r2SCAN run on ZnMoO4 (zinc molybdenum oxide) (P2/c), (001) slab, outermost layer O, subsurface O and ZnMo, from the bulk band edges finished: conduction band minimum below the vacuum level = 5.78 eV
r2SCAN+rVV10 run on β-PbO2 (P42/mnm) finished: V/N = 14.2 Å^3/atom; vs experiment: volume = 13.88 Å³/atom (diffraction)